First-principles data

zinc-blende ZnS [F-43m, cubic], +1.6% equibiaxial strain in (001); GW (G₀W₀@PBE); theoretical direct band gap: 3.242 eV [expt.: unstrained ZnS (zincblende, F-43m): band gap = 3.68 eV (300 K)]
2H-SnS2 [P-3m1], +1% biaxial strain in the (0001) plane; GW (G₀W₀@PBE); theoretical direct band gap: 2.178 eV [expt.: unstrained SnS2 (CdI2 type, P-3m1): smallest direct gap = 2.88 eV (single crystal, forbidden direct transitions, optical absorption)]
SnHf2S3Se3 [Cm, monoclinic], ultrathin sheet, 2-layer; PBE; theoretical direct band gap: 0.891 eV
TaLaO4 [Pmn21, orthorhombic], same cell size and shape as LuTaO4; PBE; theoretical direct band gap: 4.282 eV
zinc-blende GaP, under 0.5 GPa pressure; HSE06@PBE; theoretical direct band gap: 2.858 eV [expt.: GaP (F-43m) at ambient pressure: smallest direct gap = 2.9 eV (0 K)]
Sr3ZrTi2O9 [P-3m1], +0.75% biaxial strain in the (11-20) plane; PBEsol; theoretical direct band gap: 2.344 eV
Al2GaP2As [P3m1, trigonal]; HSE06@PBE; theoretical direct band gap: 2.618 eV
nitratine (NaNO3) [R-3c]; HSE06; theoretical direct band gap: 5.365 eV
tiemannite (HgSe), under 4 GPa pressure; PBE0 (remark: doubtful: the k-mesh, or the interpolation on it, may be too coarse); theoretical direct band gap: 0.550 eV [expt.: HgSe (F-43m) at ambient pressure: band gap = 0.0 eV (zero-gap material)]
PtSn2Se6 [P-3m1, trigonal], same cell size and shape as Sn2PtS6; HSE06 (remark: doubtful: the gap is so narrow that the bands may be crossed or inverted); theoretical direct band gap: 1.435 eV
cubic perovskite CaKF3; HSE06@PBE; theoretical direct band gap: 8.641 eV [expt.: CaKF3 (Pnma): band gap = 10.86 eV]
PtZrGe [F-43m, cubic], -2% equibiaxial strain in (111); LDA; theoretical direct band gap: 1.733 eV
Al2ScLaO6 [P-3m1, trigonal], -0.5% equibiaxial strain in (10-10); PBE; theoretical direct band gap: 3.905 eV
wurtzite CdS; PBE; theoretical direct band gap: 1.087 eV [expt.: band gap = 2.4 eV (295 K)]
ZnMgO2 [P4/mmm, tetragonal], under biaxial strain of +2.4% in the (001) plane, other dimensions fixed; GW (G₀W₀@PBE); theoretical direct band gap: 4.074 eV [expt.: ZnMgO2 (alloy, P63mc): band gap = 4.5 eV (film)]
ZnCaBr4, ultrathin sheet; HSEsol; theoretical direct band gap: 4.689 eV